With DFT (r2SCAN), we obtain for Sr3Ni2Sn4 in C2/m a states at the Fermi level of 0.54 per eV per atom.

With DFT (r2SCAN), we obtain for Ir2MoAl in P4/mmm a states at the Fermi level of 0.24 per eV per atom.

Calculations on NaLiSrBr4 in Cm (1 GPa) with hybrid DFT (HSE06) yield a computed band gap of 5.5 eV.

Calculations on AgC2Se2O6F6 in P-1 with HSE06+D3(BJ) yield a volume of 15 Å³/atom.

With DFT (r2SCAN), we obtain for TaNbWRu in F-43m a permittivity at 633 nm (ε1) of -11 and a permittivity at 633 nm (ε2) of 49.

With r2SCAN shifted to the HSE06 gap, we obtain for Sr2PdH4 in Pnma a refractive index at 589 nm (along a) of 2.58, a refractive index at 589 nm (along b) of 2.66 and a refractive index at 589 nm (along c) of 2.58.

With r2SCAN+rVV10, we obtain for C10H12CoN2O8P2 in P-1 an electrons per atom (filled shells, C 2p) of 2.6, a band centre from the valence band top (filled shells, C 2p) of -5.52 eV, an electrons per atom (filled shells, P 3p) of 1.1, a band centre from the valence band top (filled shells, P 3p) of -7.03 eV, an electrons per atom (filled shells, O 2p) of 5.0 and a band centre from the valence band top (filled shells, O 2p) of -4.72 eV.

Experimentally, ZrSnS3 (Pnma) has a = 9.188, b = 3.717, c = 13.839 Å (diffraction, on the paper's own axes). With PBE+D3, we obtain for ZrSnS3 in Pnma a lattice constant a of 9.146 Å, a lattice constant b of 3.709 Å and a lattice constant c of 13.594 Å.

In experiments on Cs2ZnGe3Te8 (P212121), the band gap is 1.07 eV (orthorhombic). With PBEsol-1/2, we obtain for Cs2ZnGe3Te8 in P212121 (structure relaxed with r2SCAN+rVV10) a computed band gap of 0.9 eV.

With DFT (r2SCAN), we obtain for Pd2Au5In in Pbam a mean Bader charge (Pd) of -0.05 e, a mean Bader charge (Au) of -0.17 e and a mean Bader charge (In) of 0.94 e.

With hybrid DFT (HSE06), we obtain for BaPdO3 in P63cm an electronic permittivity of 5.09, a refractive index of 2.26, a birefringence of 0.739, a reflectance below the gap of 0.149 and an electronic polarisability of 10.4 Å³ per formula unit.

Calculations on BaCuSb3 in Cmcm with r2SCAN+rVV10 yield a unscreened plasma energy of free electrons of 5.18 eV, a least unscreened plasma energy over polarisations of 1.42 eV, a lowest plasmon of 12.82 eV, a plasmonic quality −ε1/ε2 at 633 nm of 0.16 and a sunlight absorbed by an opaque piece of 41 %.

With r2SCAN+rVV10, we obtain for Y2ZnTe in R-3m a formation energy of -0.9 eV/atom.

Calculations on Ti8W3N12 in C2/m with DFT (r2SCAN) yield a density of 8.07 g/cm³, a cohesive energy of 6.64 eV/atom and a states at Fermi level of 0.35 per eV per atom.

With r2SCAN with HSE06 band edges, we obtain for a substitutional Cl impurity at the O site (Cl_O) in sillimanite (Al2SiO5) in Pnma (on the 4c site with fractional coordinates (0.0, 0.25, 0.52)) a transition level above valence band (+1/-1) of 5.42 eV and a transition level below conduction band (+1/-1) of 1.65 eV.

With DFT (r2SCAN), we obtain for Zr2Ni2GaBi in I-42d a rms displacement at 298 K (Zr, c) of 0.065 Å, a rms displacement at 298 K (Zr, perpendicular to c) of 0.066 Å, a rms displacement at 298 K (Ni, c) of 0.070 Å, a rms displacement at 298 K (Ni, perpendicular to c) of 0.070 Å, a rms displacement at 298 K (Ga, c) of 0.070 Å and a rms displacement at 298 K (Ga, perpendicular to c) of 0.076 Å.